Computed values

Calculations on platinum diarsenide (space group No. 205) with r2SCAN yield a strongest Raman line of 206 cm-1, a strongest Raman line percent of area of 83, a strongest Raman line efficiency of 13000 ×10⁻⁹ per cm per sr, a total Raman efficiency of 16000 ×10⁻⁹ per cm per sr and a mean electronic permittivity of 23.55.
Calculations on LiSi2N3 (space group No. 36) with r2SCAN yield a strongest Raman line of 355 cm-1, a strongest Raman line percent of area of 47, a strongest Raman line efficiency of 65 ×10⁻⁹ per cm per sr, a total Raman efficiency of 140 ×10⁻⁹ per cm per sr and a mean electronic permittivity of 4.02.
Calculations on MgInF5 (space group No. 15) with r2SCAN yield a strongest Raman line of 568 cm-1, a strongest Raman line percent of area of 36, a strongest Raman line efficiency of 14 ×10⁻⁹ per cm per sr, a total Raman efficiency of 38 ×10⁻⁹ per cm per sr and a mean electronic permittivity of 2.11.
Calculations on Zn(IO3)2 (space group P21) with r2SCAN yield a strongest Raman line of 768 cm-1, a strongest Raman line percent of area of 28, a strongest Raman line efficiency of 870 ×10⁻⁹ per cm per sr, a total Raman efficiency of 3100 ×10⁻⁹ per cm per sr and a mean electronic permittivity of 3.88.
With r2SCAN, we obtain for CuAl3As2Se2 (space group No. 115) a strongest Raman line of 135 cm-1, a strongest Raman line percent of area of 37, a strongest Raman line efficiency of 1100 ×10⁻⁹ per cm per sr, a total Raman efficiency of 2800 ×10⁻⁹ per cm per sr and a mean electronic permittivity of 7.59.
With r2SCAN, we obtain for SrMgB2O5 (space group No. 14) a strongest Raman line of 853 cm-1, a strongest Raman line percent of area of 16, a strongest Raman line efficiency of 11 ×10⁻⁹ per cm per sr, a total Raman efficiency of 69 ×10⁻⁹ per cm per sr and a mean electronic permittivity of 2.76.
Calculations on orthorhombic bismuth vanadate with r2SCAN yield a strongest Raman line of 887 cm-1, a strongest Raman line percent of area of 27, a strongest Raman line efficiency of 1500 ×10⁻⁹ per cm per sr, a total Raman efficiency of 5700 ×10⁻⁹ per cm per sr and a mean electronic permittivity of 5.64.
With r2SCAN, we obtain for α-silver antimony sulfide (space group No. 15) a strongest Raman line of 312 cm-1, a strongest Raman line percent of area of 19, a strongest Raman line efficiency of 7200 ×10⁻⁹ per cm per sr, a total Raman efficiency of 38000 ×10⁻⁹ per cm per sr and a mean electronic permittivity of 8.27.
Calculations on Ag3PSe4 (space group No. 31) with r2SCAN yield a strongest Raman line of 218 cm-1, a strongest Raman line percent of area of 47, a strongest Raman line efficiency of 13000 ×10⁻⁹ per cm per sr, a total Raman efficiency of 27000 ×10⁻⁹ per cm per sr and a mean electronic permittivity of 8.22.
With r2SCAN, we obtain for La2Pd2O5 (space group P42/m) a strongest Raman line of 491 cm-1, a strongest Raman line percent of area of 27, a strongest Raman line efficiency of 510 ×10⁻⁹ per cm per sr, a total Raman efficiency of 1800 ×10⁻⁹ per cm per sr and a mean electronic permittivity of 6.57.
Calculations on NbIrSn (space group No. 216) with r2SCAN yield a strongest Raman line of 189 cm-1, a strongest Raman line percent of area of 70, a strongest Raman line efficiency of 9500 ×10⁻⁹ per cm per sr, a total Raman efficiency of 13000 ×10⁻⁹ per cm per sr and a mean electronic permittivity of 19.63.
Calculations on NiAs-type scandium monotelluride with r2SCAN+rVV10 yield a strongest Raman line of 122 cm-1.
Calculations on Sr3Ca3As4P2 (space group No. 189) with r2SCAN+rVV10 and r2SCAN yield a strongest Raman line of 247 cm-1, a strongest Raman line percent of area of 83, a strongest Raman line efficiency of 11000 ×10⁻⁹ per cm per sr, a total Raman efficiency of 13000 ×10⁻⁹ per cm per sr and a mean electronic permittivity of 7.37.
Calculations on 27R-silicon carbide with r2SCAN yield a strongest Raman line of 787 cm-1, a strongest Raman line percent of area of 35, a strongest Raman line efficiency of 54 ×10⁻⁹ per cm per sr, a total Raman efficiency of 160 ×10⁻⁹ per cm per sr and a mean electronic permittivity of 6.62. When SiC (F-43m) is measured, the electronic permittivity is 6.52.